Computed values

We ran r2SCAN+U on CrO7P2Tl (space group P21/c, monoclinic) and found that its constant-volume heat capacity at 50 K is 38 J/(mol K), its constant-volume heat capacity at 100 K is 79 J/(mol K), its constant-volume heat capacity at 200 K is 142 J/(mol K), its constant-volume heat capacity at 298 K is 180 J/(mol K), its constant-volume heat capacity at 600 K is 236 J/(mol K) and its constant-volume heat capacity at 1000 K is 258 J/(mol K).
When Cu3GeO4 (space group Pmn21, orthorhombic) is calculated with r2SCAN meta-GGA, the constant-volume heat capacity at 50 K is 43.2 J/(mol K), the constant-volume heat capacity at 100 K is 87.2 J/(mol K), the constant-volume heat capacity at 200 K is 136.8 J/(mol K), the constant-volume heat capacity at 298 K is 161.6 J/(mol K), the constant-volume heat capacity at 600 K is 188.0 J/(mol K) and the constant-volume heat capacity at 1000 K is 195.2 J/(mol K).
When NiPt (space group P4/nmm, tetragonal) is calculated with r2SCAN meta-GGA, the E above hull is 70 meV/atom, the crystal binding energy relative to isolated atoms is 5.23 eV atom⁻¹, the DOS at the Fermi level is 0.83 per eV per atom, the bare Sommerfeld coefficient is 3.92 mJ/(mol K²), the mass density is 16.14 g/cc and the ΔEf with SOC is -0.055 eV atom⁻¹. Measurements on NiPt (P4/mmm) find a formation enthalpy of -19 kJ/mol, or -0.096 eV/atom (298 K, calorimetry). Measurements on Pt0.5Ni0.5 (alloy, disordered fcc, Fm-3m) find a Sommerfeld coefficient of 12.81 mJ/(mol K²) (polycrystal, disordered, low-temperature specific heat).
We ran r2SCAN meta-GGA on YScSe2 (space group R3m) and found that its E above hull is 59 meV/atom, its crystal binding energy relative to isolated atoms is 5.17 eV atom⁻¹, its DOS at the Fermi level is 0.24 per eV per atom, its bare Sommerfeld coefficient is 2.24 mJ/(mol K²) and its mass density is 5.41 g/cc.
We ran r2SCAN meta-GGA on hcp Au (space group P63/mmc) and found that its E above hull is 4 meV/atom, its crystal binding energy relative to isolated atoms is 3.42 eV atom⁻¹, its DOS at the Fermi level is 0.28 per eV per atom, its bare Sommerfeld coefficient is 0.66 mJ/(mol K²), its mass density is 18.62 g/cc and its ΔEf with SOC is 0.005 eV atom⁻¹. In experiments on Au (Fm-3m), the Sommerfeld coefficient is 0.728 mJ/(mol K²) (low-temperature heat capacity) and the density is 19290 kg/m³, or 19.29 g/cm³ (293 K, pure). In experiments on Au (fcc, Fm-3m), the cohesive energy is 3.81 eV per atom.
When AcSb (space group Fm-3m) is calculated with r2SCAN+rVV10, the E above hull is 0.0 meV/atom, the crystal binding energy relative to isolated atoms is 4.82 eV atom⁻¹, the DOS at the Fermi level is 0.02 per eV per atom, the bare Sommerfeld coefficient is 0.10 mJ/(mol K²), the mass density is 7.46 g/cc and the ΔEf with SOC is -1.502 eV atom⁻¹.
When B2NbO6Yb (space group R-3, rhombohedral) is calculated with r2SCAN meta-GGA, the E above hull is 50 meV/atom, the crystal binding energy relative to isolated atoms is 6.62 eV atom⁻¹, the DOS at the Fermi level is 0.52 per eV per atom, the bare Sommerfeld coefficient is 12.1 mJ/(mol K²), the mass density is 5.76 g/cc and the ΔEf with SOC is -2.831 eV atom⁻¹.
When Al2CoHf2Ir2Ni (space group P-4m2, tetragonal) (ε_[100] = +2%, uniaxial) is calculated with PBEsol+DMFT, the electronic heat capacity coefficient is 22.744 mJ/(mol K²).
We ran r2SCAN meta-GGA on scandium vanadate (ScVO4) (space group Cmcm, orthorhombic) and found that its vibrational entropy at 50 K is 4.8 J/(mol K), its vibrational entropy at 100 K is 22.8 J/(mol K), its vibrational entropy at 200 K is 67.2 J/(mol K), its vibrational entropy at 298 K is 105.6 J/(mol K), its vibrational entropy at 600 K is 192.0 J/(mol K) and its vibrational entropy at 1000 K is 264.0 J/(mol K).
We ran r2SCAN meta-GGA on Ba3SrCa3 (space group P6/mmm) and found that its E above hull is 20 meV/atom, its crystal binding energy relative to isolated atoms is 2.01 eV atom⁻¹, its DOS at the Fermi level is 0.85 per eV per atom, its bare Sommerfeld coefficient is 14.00 mJ/(mol K²) and its mass density is 2.60 g/cc.
We ran r2SCAN meta-GGA on SrPd2As2 (space group Fmmm) and found that its isotropically averaged linear thermal expansion coefficient (TEC) at 300 K is 17.51 ppm/K, its Gruneisen gamma at 300 K is 2.302, its heat capacity at 300 K under constant pressure is 126.75 J/(mol K) and its 298.15 K entropy is 211.70 J/(mol K). Measurements on SrPd2As2 (I4/mmm) find a heat capacity of 124 J/(mol K) (300 K, relaxation calorimetry).
When non-crystalline Ge0.31As0.25Sb0.13Te0.31 is calculated with r2SCAN+rVV10 (remark: a learned potential made the glass), the phonon entropy at 300 K is 5.16 k_B per atom and the zero-point vibrational energy (ZPVE) is 23.6 meV/atom.
We ran PBEsol+DMFT on MoTi5 (space group Cmmm, orthorhombic) and found that its electronic heat capacity coefficient is 22.998 mJ/(mol K²).
We ran PBEsol+DMFT on Ta2NbN3 (space group Amm2) and found that its electronic heat capacity coefficient is 0.474 mJ/(mol K²).
We ran r2SCAN meta-GGA on BiNSc2 (space group P4/nmm, tetragonal) and found that its E above hull is 76 meV/atom, its crystal binding energy relative to isolated atoms is 5.22 eV atom⁻¹, its DOS at the Fermi level is 0.10 per eV per atom, its bare Sommerfeld coefficient is 0.92 mJ/(mol K²), its mass density is 6.69 g/cc and its ΔEf with SOC is -1.431 eV atom⁻¹.
We ran r2SCAN+rVV10 on RbPu3Br8 (space group Pm-3m) and found that its E above hull is 13 meV/atom, its crystal binding energy relative to isolated atoms is 3.89 eV atom⁻¹, its DOS at the Fermi level is 0.99 per eV per atom, its bare Sommerfeld coefficient is 27.8 mJ/(mol K²), its mass density is 6.19 g/cc and its ΔEf with SOC is -1.836 eV atom⁻¹.
We ran r2SCAN meta-GGA on PPd8Sn2 (space group C2/m, monoclinic) and found that its E above hull is 39 meV/atom, its crystal binding energy relative to isolated atoms is 4.38 eV atom⁻¹, its DOS at the Fermi level is 0.33 per eV per atom, its bare Sommerfeld coefficient is 8.5 mJ/(mol K²), its mass density is 10.6 g/cc and its ΔEf with SOC is -0.489 eV atom⁻¹.
We ran r2SCAN+rVV10 on AsBaRhSr (space group Amm2, orthorhombic) and found that its E above hull is 97 meV/atom, its crystal binding energy relative to isolated atoms is 4.11 eV atom⁻¹, its DOS at the Fermi level is 0.09 per eV per atom, its bare Sommerfeld coefficient is 0.88 mJ/(mol K²) and its mass density is 6.01 g/cc.
We ran r2SCAN meta-GGA on F12Fr4Hg3Rb (space group Im-3m, cubic) and found that its E above hull is 0.0 meV/atom, its DOS at the Fermi level is 0.26 per eV per atom, its bare Sommerfeld coefficient is 12.2 mJ/(mol K²), its mass density is 7.16 g/cc and its ΔEf with SOC is -2.254 eV atom⁻¹.
When BaSr4Fe5O15 (space group P4/mmm) is calculated with r2SCAN+U, the vibrational entropy at 50 K is 28 J/(mol K), the vibrational entropy at 100 K is 130 J/(mol K), the vibrational entropy at 200 K is 368 J/(mol K), the vibrational entropy at 298 K is 565 J/(mol K), the vibrational entropy at 600 K is 962 J/(mol K) and the vibrational entropy at 1000 K is 1272 J/(mol K).
We ran r2SCAN meta-GGA on AlGa4In (space group C2/m, monoclinic) and found that its E above hull is 110 meV/atom, its crystal binding energy relative to isolated atoms is 2.78 eV atom⁻¹, its DOS at the Fermi level is 0.36 per eV per atom, its bare Sommerfeld coefficient is 5.16 mJ/(mol K²) and its mass density is 5.86 g/cc.
When Cu3Ni3Sn2 (space group P-6m2, hexagonal) (superlattice, 1/1 stacking) is calculated with PBEsol+DMFT, the electronic heat capacity coefficient is 11.856 mJ/(mol K²).
We ran r2SCAN+rVV10 on non-crystalline Ge0.32As0.2Te0.2Se0.28 (remark: a learned potential made the glass) and found that its phonon entropy at 300 K is 4.96 k_B per atom and its zero-point vibrational energy (ZPVE) is 25.9 meV/atom.
When BiRuSe (space group P21/c, monoclinic) is calculated with r2SCAN meta-GGA, the constant-volume heat capacity at 50 K is 21.3 J/(mol K), the constant-volume heat capacity at 100 K is 48.0 J/(mol K), the constant-volume heat capacity at 200 K is 66.0 J/(mol K), the constant-volume heat capacity at 298 K is 70.5 J/(mol K), the constant-volume heat capacity at 600 K is 73.8 J/(mol K) and the constant-volume heat capacity at 1000 K is 74.4 J/(mol K).